{"compound": "hexagonal IrAl3", "space_group": "P6_3/mmc", "system": "(0001) in-plane biaxial strain of -1.5%", "method": "r2SCAN", "volume [Å³ per atom]": 14.9}
{"compound": "rhombohedral Ag3BO3", "space_group": "R32", "method": "r2SCAN", "volume [Å³ per atom]": 13.4, "experiment": "volume 13.59 Å³/atom (diffraction)"}
{"compound": "monoclinic CuAuO2", "space_group": "C2/m", "method": "r2SCAN", "volume [Å³ per atom]": 12.7}
{"compound": "vacancy-ordered double perovskite Cs2HfI6", "system": "(110) in-plane biaxial strain of +1%", "method": "r2SCAN", "volume [Å³ per atom]": 46.3, "experiment": "unstrained Cs2HfI6 (Fm-3m): volume 43.46 Å³/atom (diffraction)"}